We ran r²SCAN on Heusler Pt2ScSn and found that its near-Fermi-level density of states (DOS, window half-width ≈ 0.2 eV) is 0.481 states/eV per atom and its mean Fermi velocity ⟨v_F⟩ is 6.904 10⁵ m/s.
When trigonal CuPd2Sb (space group P3m1, #156) is calculated with r²SCAN, the near-Fermi-level density of states (DOS, window half-width ≈ 0.2 eV) is 0.391 states/eV per atom, the mean Fermi velocity ⟨v_F⟩ is 5.442 10⁵ m/s, the intraband plasma frequency ω_p (isotropic average) is 4.909 eV, the Drude ħω_p (ab-plane component) is 5.317 eV, the free-carrier plasma energy in the c direction is 3.967 eV and the mean ρ_0 × λ over crystal directions is 14.02 10⁻¹⁶ Ω m².
When TiRuNiAl (space group P4mm) is calculated with GGA-PBEsol, the near-Fermi-level density of states (DOS, window half-width ≈ 0.2 eV) is 0.370 states/eV per atom, the mean Fermi velocity ⟨v_F⟩ is 3.706 10⁵ m/s, the G_Hill is 97.27 GPa, the E_VRH is 251.0 GPa, the elastic stiffness c11 is 320.4 GPa and the elastic stiffness c12 is 154.7 GPa.
We ran PBE+D3(BJ) on ZrSSe (space group R3m) (remark: doubtful) and found that its near-Fermi-level density of states (DOS, window half-width ≈ 0.2 eV) is 0.153 states/eV per atom.
When a two-dimensional crystal of monoclinic MoS4Ta (space group C2/m, #12) (layer count 2) is calculated with PBE+D3(BJ), the near-Fermi-level density of states (DOS, window half-width ≈ 0.2 eV) is 0.465 states/eV per atom.
When Pd (space group Fm-3m) (-2% biaxial strain in the (001) plane) is calculated with r²SCAN, the near-Fermi-level density of states (DOS, window half-width ≈ 0.2 eV) is 1.994 states/eV per atom, the mean Fermi velocity ⟨v_F⟩ is 2.994 10⁵ m/s, the intraband plasma frequency ω_p (isotropic average) is 7.472 eV, the Drude ħω_p (ab-plane component) is 7.517 eV, the free-carrier plasma energy in the c direction is 7.382 eV and the mean ρ_0 × λ over crystal directions is 4.170 10⁻¹⁶ Ω m². When unstrained Pd (Fm-3m) is measured, the plasma energy is 5.46 eV (Drude fit by eye to infrared optical constants) and the plasma energy is 5.67 eV (from infrared Drude fit, optical).
We ran GGA-PBE on a (110)-oriented slab of AlMgSc2 (thickness ≈ 7 Å, Zn substituted for the outermost Mg) and found that its near-Fermi-level density of states (DOS, window half-width ≈ 0.2 eV) is 0.990 states/eV per atom.
When tetragonal NRuTa (space group P4/nmm, #129) is calculated with GGA-PBEsol, the near-Fermi-level density of states (DOS, window half-width ≈ 0.2 eV) is 0.718 states/eV per atom, the G_Hill is 165.8 GPa, the E_VRH is 424.4 GPa, the elastic stiffness c11 is 554.9 GPa, the elastic stiffness c12 is 281.6 GPa and the elastic stiffness c13 is 195.4 GPa.
We ran GGA-PBEsol on the (110) face of face-centered cubic Ac (5.9 Å thick layer) (remark: doubtful) and found that its near-Fermi-level density of states (DOS, window half-width ≈ 0.2 eV) is 1.949 states/eV per atom.
When the (100) face of tetragonal CoFeNi (space group I4mm, #107) (4.9 Å thick layer) is calculated with r²SCAN, the near-Fermi-level density of states (DOS, window half-width ≈ 0.2 eV) is 0.923 states/eV per atom, the spin polarization ratio near the Fermi energy is -64.94 % and the largest single-site spin moment (m_max) is 3.056 Bohr magnetons.
When hexagonal BP (space group P6_3/mmc, #194) is calculated with TPSS, the near-Fermi-level density of states (DOS, window half-width ≈ 0.2 eV) is 0.264 states/eV per atom and the mean Fermi velocity ⟨v_F⟩ is 10.59 10⁵ m/s.
We ran r²SCAN on B2 RuTi and found that its near-Fermi-level density of states (DOS, window half-width ≈ 0.2 eV) is 0.225 states/eV per atom, its mean Fermi velocity ⟨v_F⟩ is 7.494 10⁵ m/s, its intraband plasma frequency ω_p (isotropic average) is 4.734 eV and its mean ρ_0 × λ over crystal directions is 16.37 10⁻¹⁶ Ω m².
We ran revTPSS on tetragonal C2NbTi (space group P4/mmm, #123) and found that its near-Fermi-level density of states (DOS, window half-width ≈ 0.2 eV) is 0.316 states/eV per atom and its mean Fermi velocity ⟨v_F⟩ is 6.491 10⁵ m/s.
We ran r²SCAN+rVV10 on In (space group I4/mmm) (at 2 GPa) and found that its near-Fermi-level density of states (DOS, window half-width ≈ 0.2 eV) is 0.371 states/eV per atom and its mean Fermi velocity ⟨v_F⟩ is 17.32 10⁵ m/s.
We ran GGA-PBEsol on cubic IrMo3 (space group Pm-3n, #223) (lattice fixed to that of Nb3Ir) (remark: doubtful) and found that its near-Fermi-level density of states (DOS, window half-width ≈ 0.2 eV) is 1.268 states/eV per atom.
We ran r²SCAN on CsCl-type AuLu and found that its near-Fermi-level density of states (DOS, window half-width ≈ 0.2 eV) is 0.455 states/eV per atom, its mean Fermi velocity ⟨v_F⟩ is 7.917 10⁵ m/s, its intraband plasma frequency ω_p (isotropic average) is 6.235 eV and its mean ρ_0 × λ over crystal directions is 10.96 10⁻¹⁶ Ω m².
We ran GGA-PBEsol on cubic AlRu2Ti (space group Fm-3m, #225) (lattice fixed to that of TiNi2Al) and found that its near-Fermi-level density of states (DOS, window half-width ≈ 0.2 eV) is 0.796 states/eV per atom, its mean Fermi velocity ⟨v_F⟩ is 3.751 10⁵ m/s, its intraband plasma frequency ω_p (isotropic average) is 5.415 eV and its mean ρ_0 × λ over crystal directions is 7.352 10⁻¹⁶ Ω m².
We ran GGA-PBE on hexagonal MoN2Ta (space group P-6m2, #187) and found that its near-Fermi-level density of states (DOS, window half-width ≈ 0.2 eV) is 0.385 states/eV per atom.
When hexagonal Cu3Pd3Sn2 (space group P-6m2, #187) is calculated with GGA-PBE, the near-Fermi-level density of states (DOS, window half-width ≈ 0.2 eV) is 0.435 states/eV per atom.
We ran rev-vdW-DF2 on tetragonal AlTi (space group I4_1/amd, #141) (remark: doubtful: the average over energy may be far from the value at the Fermi level itself, and can even change the other way) and found that its near-Fermi-level density of states (DOS, window half-width ≈ 0.2 eV) is 0.609 states/eV per atom.
When MoSi2-type Ti2Pd (space group I4/mmm) (-0.75% biaxial strain in the (001) plane) is calculated with LDA (VWN), the near-Fermi-level density of states (DOS, window half-width ≈ 0.2 eV) is 0.648 states/eV per atom and the mean Fermi velocity ⟨v_F⟩ is 4.075 10⁵ m/s.
We ran GGA-PBEsol on the (001) face of rutile O2W (space group P4_2/mnm, #136) (6.8 Å thick layer) (remark: doubtful) and found that its near-Fermi-level density of states (DOS, window half-width ≈ 0.2 eV) is 0.154 states/eV per atom.
When hcp Hf (space group P6_3/mmc, #194) (under an applied pressure of 4 GPa) is calculated with r²SCAN, the near-Fermi-level density of states (DOS, window half-width ≈ 0.2 eV) is 0.656 states/eV per atom, the mean Fermi velocity ⟨v_F⟩ is 4.264 10⁵ m/s, the intraband plasma frequency ω_p (isotropic average) is 4.374 eV, the Drude ħω_p (ab-plane component) is 4.279 eV, the free-carrier plasma energy in the c direction is 4.556 eV and the mean ρ_0 × λ over crystal directions is 13.82 10⁻¹⁶ Ω m².
We ran GGA-PBEsol on AlCTi2 MAX phase (+3% biaxial strain in (0001), no Poisson relaxation) and found that its near-Fermi-level density of states (DOS, window half-width ≈ 0.2 eV) is 0.330 states/eV per atom, its strain-induced change in total energy is 27.63 meV/atom and its mean in-plane stress (negative in compression) is 10.16 GPa.
We ran GGA-PBE on α-Zr (space group P6_3/mmc, #194) (-1.2% strain applied along the [11-20] axis) and found that its near-Fermi-level density of states (DOS, window half-width ≈ 0.2 eV) is 1.022 states/eV per atom.
When YP (space group Fm-3m) is calculated with r²SCAN, the near-Fermi-level density of states (DOS, window half-width ≈ 0.2 eV) is 0.075 states/eV per atom.
We ran LDA on a sheet of Ta2SiS2 (two layers, parallel, S over Ta) (remark: doubtful: the k-mesh, or the interpolation on it, may be too coarse) and found that its near-Fermi-level density of states (DOS, window half-width ≈ 0.2 eV) is 0.351 states/eV per atom.
We ran LDA on NiAs-type SnCu (space group P63/mmc) and found that its near-Fermi-level density of states (DOS, window half-width ≈ 0.2 eV) is 0.456 states/eV per atom.
When Ca2N (space group R-3m) (at 3 GPa) is calculated with GGA-PBEsol, the near-Fermi-level density of states (DOS, window half-width ≈ 0.2 eV) is 0.315 states/eV per atom, the mean Fermi velocity ⟨v_F⟩ is 4.333 10⁵ m/s, the intraband plasma frequency ω_p (isotropic average) is 2.710 eV, the Drude ħω_p (ab-plane component) is 3.227 eV, the free-carrier plasma energy in the c direction is 1.101 eV and the mean ρ_0 × λ over crystal directions is 29.38 10⁻¹⁶ Ω m². Experimentally, Ca2N (R-3m) at ambient pressure has a plasma energy of 2.78 eV (Drude-Lorentz fit to reflectivity).
When β1-AlCu3 (space group Fm-3m, #225) is calculated with WC, the near-Fermi-level density of states (DOS, window half-width ≈ 0.2 eV) is 0.272 states/eV per atom and the mean Fermi velocity ⟨v_F⟩ is 11.75 10⁵ m/s.
We ran LDA on hexagonal CSTi2 (space group P6_3/mmc, #194) (under an applied pressure of 2.5 GPa) and found that its near-Fermi-level density of states (DOS, window half-width ≈ 0.2 eV) is 0.238 states/eV per atom.
When rock-salt TiC (space group Fm-3m) is calculated with rVV10, the near-Fermi-level density of states (DOS, window half-width ≈ 0.2 eV) is 0.151 states/eV per atom, the mean Fermi velocity ⟨v_F⟩ is 5.626 10⁵ m/s, the intraband plasma frequency ω_p (isotropic average) is 3.538 eV and the mean ρ_0 × λ over crystal directions is 23.79 10⁻¹⁶ Ω m².